We ran DFT-PBEsol on CrSi2-type niobium digermanide and found that its mean atomic volume is 15.9 Å³ per atom.

When CrPd6Cu5 [Cmmm, no. 65] is calculated with DFT-r2SCAN, the mean atomic volume is 13.4 Å³ per atom.

When ScZrZn [I4mm, no. 107] is calculated with DFT-r2SCAN, the mean atomic volume is 20.3 Å³ per atom.

We ran MACE-MPA-0 (machine-learned potential) on NbMo6 [R-3m, no. 166] (+2.4% isotropic strain within the (0001) plane) and found that its mean atomic volume is 16.3 Å³ per atom.

We ran r2SCAN+U on Fe9F31 [P1, no. 1] and found that its mean atomic volume is 13.2 Å³ per atom.

When SrO2 [Pa-3] is calculated with DFT-r2SCAN, the mean atomic volume is 15.9 Å³ per atom. As measured, SrO2 (I4/mmm) has a volume of 13.76 Å³/atom (diffraction).

When LaZnAl2Ge [Fmm2, no. 42] is calculated with DFT-r2SCAN, the mean atomic volume is 19.9 Å³ per atom.

When TlBiF6 [R-3, no. 148] is calculated with SevenNet-l3i5 (machine-learned potential), the mean atomic volume is 19.1 Å³ per atom.

When AgAuRu2Se5 [Pca21] is calculated with r2SCAN+rVV10, the mean atomic volume is 18.3 Å³ per atom.

When LiIn2SbTe2 [I-4m2] (-1.5% biaxial strain in the (110) plane) is calculated with DFT-r2SCAN, the mean atomic volume is 33.4 Å³ per atom.

We ran r2SCAN+rVV10 on RbAuCl2 [R-3m, no. 166] and found that its mean atomic volume is 41.2 Å³ per atom.

We ran PET-OMat-S (machine-learned potential) on Ga (gallium) [Cmcm, no. 63] (at p = 12 GPa) and found that its mean atomic volume is 16.1 Å³ per atom. In the lab, Ga (Cmcm) at ambient pressure shows a volume of 18.68 Å³/atom (257 K, diffraction).

We ran mBEEF on CrB-type YCo and found that its mean atomic volume is 20.1 Å³ per atom.

We ran DFT-r2SCAN on V2RhPtH [P4/mmm, no. 123] and found that its mean atomic volume is 11.4 Å³ per atom.

We ran r2SCAN+rVV10 on TcO3F [P21/c] and found that its mean atomic volume is 13.0 Å³ per atom. In experiments on TcO3F (P21/c), the volume is 13.40 Å³/atom (158 K, diffraction).

We ran DFT-HSE06 on CsTlCu2Br2Cl2 [C2, no. 5] (remark: doubtful: it relaxed to a cell whose proportions differ from the given one's by over 8%) and found that its mean atomic volume is 35.6 Å³ per atom.

When Ag2ZnSnTe3Se [Cm, no. 8] is calculated with DFT-PBEsol, the mean atomic volume is 29.7 Å³ per atom.

We ran DFT-r2SCAN on Ni4Zn [R-3m] and found that its mean atomic volume is 11.0 Å³ per atom.

We ran TM on BaSrLuFeO6 [F-43m, no. 216] and found that its mean atomic volume is 13.1 Å³ per atom.

We ran PET-OMat-S (machine-learned potential) on β-BFO (at p = 2 GPa) (remark: not the ground state) and found that its mean atomic volume is 12.2 Å³ per atom. Experimentally, BiFeO3 (R3c) at ambient pressure has a volume of 12.47 Å³/atom (295 K, diffraction).

We ran DFT (LDA) on CuAu2NiIn [P3m1] and found that its mean atomic volume is 16.6 Å³ per atom.

We ran DFT-HSE06 on ordered Si0.5Ge0.5 [P4322, no. 95] and found that its mean atomic volume is 21.3 Å³ per atom.

When Ra2LuCmO6 [Fm-3m, no. 225] is calculated with DFT-r2SCAN, the mean atomic volume is 16.5 Å³ per atom.

When Mg3ZnSe2S2 [Cmm2, no. 35] (superlattice with a 1 + 1 repeat) is calculated with PET-MAD-S 1.6 (machine-learned potential), the mean atomic volume is 23.6 Å³ per atom.

When SrAg2GeSe2S2 [C2, no. 5] is calculated with DFT-r2SCAN, the mean atomic volume is 24.2 Å³ per atom.

When NaCa2AgBr6 [R3] is calculated with DFT-PBEsol, the mean atomic volume is 29.4 Å³ per atom.

We ran r2SCAN+rVV10 on YbSiBr6 [P-1, no. 2] and found that its mean atomic volume is 35.4 Å³ per atom.

When ordered Ga0.8Al0.2As [I-4, no. 82] (+1% isotropic strain within the (001) plane) is calculated with GFN1-xTB (tight binding), the mean atomic volume is 23.8 Å³ per atom.

When Li2Ge2O5 (lithium digermanate) [Ccc2, no. 37] is calculated with DFT-r2SCAN, the mean atomic volume is 12.5 Å³ per atom.

We ran B3LYP on Rh16(BSO2)(BO3)15 [P1, no. 1] and found that its mean atomic volume is 9.4 Å³ per atom.

When CsKTe [P4/nmm, no. 129] is calculated with r2SCAN+rVV10, the mean atomic volume is 46.2 Å³ per atom.

We ran r2SCAN+rVV10 on C18H17ClO2S [P-1, no. 2] and found that its mean atomic volume is 9.6 Å³ per atom.